* La2Zr2GeO9 (C2/m), phosphorus incorporated on the oxygen sublattice (P_O) (site 3 of 7), site fraction 1/18: TASK (remark: doubtful) calculated maximum gap around the Fermi energy 1.561 eV
* alpha-V2O5, arsenic incorporated on the oxygen sublattice (As_O) (2-fold site), site fraction 1/20: DD-PBE0 (remark: doubtful) calculated maximum gap around the Fermi energy 0.927 eV [observed: undoped V2O5 (Pmmn): band gap 2.23 eV]
* Cd3Zn3SSe5 (P1), neutral sulfur self-interstitial (S_i), cell size N_atoms = 24: vdW-DF3-opt1 calculated maximum gap around the Fermi energy 0.407 eV, calculated energy of the lowest unoccupied state relative to the highest occupied state 0.407 eV
* Na3MoO3F3 (R3): DSH calculated maximum gap around the Fermi energy 8.512 eV, calculated energy of the lowest unoccupied state relative to the highest occupied state 8.512 eV
* BiSF (Pnma), neutral fluorine self-interstitial (F_i), cell size N_atoms = 24: GW (G0W0@r²SCAN) (remark: doubtful) calculated maximum gap around the Fermi energy 1.320 eV
* MgCu2SiS4 (Pmn21), chromium incorporated on the silicon sublattice (Cr_Si), site fraction 1/4: HSE (remark: doubtful) calculated maximum gap around the Fermi energy 1.285 eV [observed: undoped MgCu2SiS4 (Pmn21): band gap 3.2 eV (powder, UV/Vis/NIR diffuse reflectance)]
* InGa2AlP4 (Amm2): HSE calculated maximum gap around the Fermi energy 2.146 eV, calculated energy of the lowest unoccupied state relative to the highest occupied state 2.146 eV
* TiSe2O6 (R3), scandium incorporated on the titanium sublattice (Sc_Ti), site fraction 1/4: HSE06+D3(BJ) calculated maximum gap around the Fermi energy 3.518 eV, calculated energy of the lowest unoccupied state relative to the highest occupied state 0.000 eV
* MgTiF6 (Fm-3m), calcium incorporated on the magnesium sublattice (Ca_Mg), site fraction 1/8: r²SCAN+D3(BJ)-ATM calculated maximum gap around the Fermi energy 5.362 eV, calculated energy of the lowest unoccupied state relative to the highest occupied state 5.362 eV
* Pb8Se5Te3 (R-3m), neutral Te-on-Pb antisite (site 3 of 4), 48-atom cell: HSEsol+SOC (remark: doubtful: the k-points may have missed a band edge, or a crossing of bands) calculated maximum gap around the Fermi energy 0.314 eV, calculated energy of the lowest unoccupied state relative to the highest occupied state 0.314 eV
* In7GaSe5S3 (P3m1): r²SCAN+D3(BJ)-ATM calculated maximum gap around the Fermi energy 0.765 eV, calculated energy of the lowest unoccupied state relative to the highest occupied state 0.765 eV
* ZrSe3 (P21/m), copper incorporated on the zirconium sublattice (Cu_Zr), site fraction 1/8: rev-vdW-DF2 calculated maximum gap around the Fermi energy 0.299 eV, calculated energy of the lowest unoccupied state relative to the highest occupied state 0.000 eV [observed: undoped ZrSe3 (ZrSe3 type, P21/m): optical gap 1.2 eV (optical absorption)]
* Y3CuO6 (P-1), lutetium incorporated on the yttrium sublattice (Lu_Y) (6-fold site), site fraction 1/9: HSE calculated maximum gap around the Fermi energy 2.851 eV, calculated energy of the lowest unoccupied state relative to the highest occupied state 2.262 eV
* Sc5In2AlN8 (P2/m), neutral Sc-on-In antisite (site 2 of 2), 32-atom cell: AK13 calculated maximum gap around the Fermi energy 1.610 eV, calculated energy of the lowest unoccupied state relative to the highest occupied state 1.610 eV
* Cu3NbSe3Te (R3m): r²SCAN calculated maximum gap around the Fermi energy 1.353 eV, calculated energy of the lowest unoccupied state relative to the highest occupied state 1.353 eV
* Ba2CePtO6 (Fm-3m): HSE calculated maximum gap around the Fermi energy 3.279 eV, calculated energy of the lowest unoccupied state relative to the highest occupied state 3.279 eV
* Sc4In3N7 (Immm), silicon incorporated on the indium sublattice (Si_In) (site 2 of 2), site fraction 1/6: HSE calculated maximum gap around the Fermi energy 2.344 eV, calculated energy of the lowest unoccupied state relative to the highest occupied state 0.000 eV
* LiB6C (Amm2), neutral vacancy on the boron sublattice (V_B) (site 2 of 5), cell size N_atoms = 64: HSE calculated maximum gap around the Fermi energy 0.745 eV, calculated energy of the lowest unoccupied state relative to the highest occupied state 0.745 eV, net magnetic moment of the simulation cell (spin only) 1 μ_B, maximum atom-resolved spin moment 0.289 μ_B
* wurtzite-stannite Cu2ZnGeS4, gallium incorporated on the germanium sublattice (Ga_Ge), site fraction 1/4: HSE calculated maximum gap around the Fermi energy 1.817 eV, calculated energy of the lowest unoccupied state relative to the highest occupied state 0.000 eV [observed: undoped Cu2ZnGeS4 (orthorhombic, Pmn21): band gap 2.04 eV]
* SrBiO3 (R3): r²SCAN calculated maximum gap around the Fermi energy 2.051 eV, calculated energy of the lowest unoccupied state relative to the highest occupied state 2.051 eV
* PbSnSTe (P1), selenium incorporated on the tellurium sublattice (Se_Te) (next to 2 Pb and 4 Sn), site fraction 1/8: HSE (remark: doubtful: the cells may differ in a second way, such as a distortion that only some of them made, so their differences needn't come from the stated change) calculated maximum gap around the Fermi energy 0.678 eV, calculated energy of the lowest unoccupied state relative to the highest occupied state 0.678 eV
* SrBi2O4 (C2/m), yttrium incorporated on the strontium sublattice (Y_Sr), site fraction 1/4: HSE06+D3(BJ) calculated maximum gap around the Fermi energy 3.265 eV, calculated energy of the lowest unoccupied state relative to the highest occupied state 0.000 eV
* Mo2S2SeTe (R3m), neutral tellurium antisite on the selenium site (Te_Se), cell size N_atoms = 24: revTPSS calculated maximum gap around the Fermi energy 0.563 eV, calculated energy of the lowest unoccupied state relative to the highest occupied state 0.563 eV
* CaIn2PbBr6 (R3), neutral bromine antisite on the indium site (Br_In) (site 2 of 2), cell size N_atoms = 30: HSE (remark: doubtful) calculated maximum gap around the Fermi energy 1.828 eV
* Pb2CdSn2S5 (C2/m): TM calculated maximum gap around the Fermi energy 0.243 eV, calculated energy of the lowest unoccupied state relative to the highest occupied state 0.243 eV
* ordered In0.5Ga0.5N (Cc): AM05 calculated maximum gap around the Fermi energy 0.572 eV, calculated energy of the lowest unoccupied state relative to the highest occupied state 0.572 eV [observed: In0.5Ga0.5N (alloy, wurtzite, P63mc): band gap 1.75 eV (film, 295 K, optical absorption)]
* SnGe2Si3N8 (Imm2): HSE calculated maximum gap around the Fermi energy 3.553 eV, calculated energy of the lowest unoccupied state relative to the highest occupied state 3.553 eV
* KAg3ZrSe4 (P-43m), Br substituting for Se, 1 in 16: r²SCAN calculated maximum gap around the Fermi energy 1.414 eV, calculated energy of the lowest unoccupied state relative to the highest occupied state 0.000 eV
* CdCN2 (R-3m), chromium incorporated on the cadmium sublattice (Cr_Cd), site fraction 1/8: LDA calculated maximum gap around the Fermi energy 0.998 eV, calculated energy of the lowest unoccupied state relative to the highest occupied state 0.000 eV
* RaGa2Br6, neutral vacancy on the radium sublattice (V_Ra) in a sheet, cell size N_atoms = 36: HISS calculated maximum gap around the Fermi energy 3.749 eV, calculated energy of the lowest unoccupied state relative to the highest occupied state 0.048 eV, net magnetic moment of the simulation cell (spin only) 2 μ_B, maximum atom-resolved spin moment 0.074 μ_B
* SrReO3 (C2/m), vanadium incorporated on the rhenium sublattice, site fraction 1/6: HSE calculated maximum gap around the Fermi energy 1.532 eV, calculated energy of the lowest unoccupied state relative to the highest occupied state 1.532 eV, net magnetic moment of the simulation cell (spin only) 2 μ_B, maximum atom-resolved spin moment 0.625 μ_B
* ilmenite-type MgGeO3 (R-3), tellurium incorporated on the magnesium sublattice (Te_Mg), site fraction 1/8: DD-r²SCANH calculated maximum gap around the Fermi energy 3.808 eV, calculated energy of the lowest unoccupied state relative to the highest occupied state 3.808 eV [observed: undoped MgGeO3 (Pbca): optical gap 5.68 eV (polycrystal, 295 K, diffuse reflectance)]